Computed values

| Compound | Space group | Case | Theory | Remark | Result | lab value |
|---|---|---|---|---|---|---|
| tantalite-(Mn) (MnTa2O6) | - | at T = 600 K | r²SCAN+U | - | cubic anharmonic force as a percentage of the harmonic force at classical thermal displacements 21; percent of heat-carrying phonon scattering due to four-phonon processes 7; percentage contribution of tunneling to thermal conductivity 23 | - |
| Cs2MgCdAs2 | P-4m2 | - | PBEsol | doubtful | one-third of the trace of the high-frequency dielectric tensor 9.032; long-wavelength refractive index n∞ averaged over polarisation directions 3.005 | - |
| Sr2Bi3 | Pnna | - | r²SCAN + spin-orbit coupling | The undoped crystal's own electrons and holes change the coefficient by 10 μV/K or more up to 10²¹ per cm³ at 300 K, up to 10²¹ at 600 K and up to 10²¹ at 900 K, and the second set's often at heavier doping and lower temperature too. Those values, of which some even have their sign reversed, hang on the overlap, and on giving electrons and holes the same relaxation time. r2SCAN can close a real gap. HSE06 gives these bands no gap | thermopower S (undoped, c direction, 300 K) -6 uV/K; thermopower S (undoped, c direction, 600 K) -11 uV/K; thermopower S (undoped, c direction, 900 K) -16 uV/K | - |
| LaLuO3 | R-3c | - | r²SCAN + spin-orbit coupling | - | r2SCAN gap with SOC 4.17 eV | LaLuO3 (Pnma): optical gap = 5.6 eV (at an unstated temperature, on a single crystal) |
| Nd2W3O12 | C2/c | - | r2SCAN | - | Pugh's ductility index (B/G) 2.00; vl 4.12 km s⁻¹; transverse acoustic velocity 2.26 km s⁻¹; Debye-averaged speed of sound 2.52 km s⁻¹; Debye characteristic temperature 307 K; minimum phonon thermal conductivity 0.81 W/(m·K) | - |
| Ti2Ni2PtCuAl2 | P-4m2 | - | r2SCAN | - | average QTAIM charge of Ti 1.45 e; average QTAIM charge of Ni -1.18 e; average QTAIM charge of Pt -2.44 e; average QTAIM charge of Cu -1.29 e; average QTAIM charge of Al 1.60 e | - |
| Ba2NiPd3Sb4 | P-4m2 | - | r2SCAN | - | density of states at the Fermi level with spin-orbit coupling 0.54 per eV per atom | - |
| La5Bi3Br | P63/mcm | - | r²SCAN+rVV10 | metallic, and in good metals electrons carry most of the heat | Pugh's ductility index (B/G) 1.69; vl 3.55 km s⁻¹; transverse acoustic velocity 2.04 km s⁻¹; Debye-averaged speed of sound 2.27 km s⁻¹; Debye characteristic temperature 214 K; minimum phonon thermal conductivity 0.43 W/(m·K) | - |
| MgTi2Pd9 | P4/mmm | - | r2SCAN | - | bare plasma frequency ωpl 3.48 eV; vF,rms 3.46 ×10⁵ m/s; product of electrical resistivity ρ and carrier mean free path λ 16.4 ×10⁻¹⁶ Ω m²; ħω_p,min 2.39 eV; plasma frequency along the direction where it is highest 3.92 eV; resistivity–mean free path product along the best axis 13.6 ×10⁻¹⁶ Ω m² | - |
| Ca2Zn5Si | Cmcm | - | r2SCAN | - | Zn–Si nearest-neighbor distance 2.44 Å; NN Zn–Zn separation 2.49 Å; Ca–Zn nearest-neighbor distance 3.07 Å | - |
| EuVO4 | I41/amd | - | r2SCAN | - | bulk modulus K 124 GPa | bulk modulus = 119 GPa (powder, high-pressure X-ray diffraction in methanol-ethanol-water) |
| Mg3Mn2O8 | Cmce | - | r²SCAN+U | - | centroid of the Mg-projected phonon DOS 313 1/cm; centroid of the Mn-projected phonon DOS 365 1/cm; centroid of the O-projected phonon DOS 451 1/cm | - |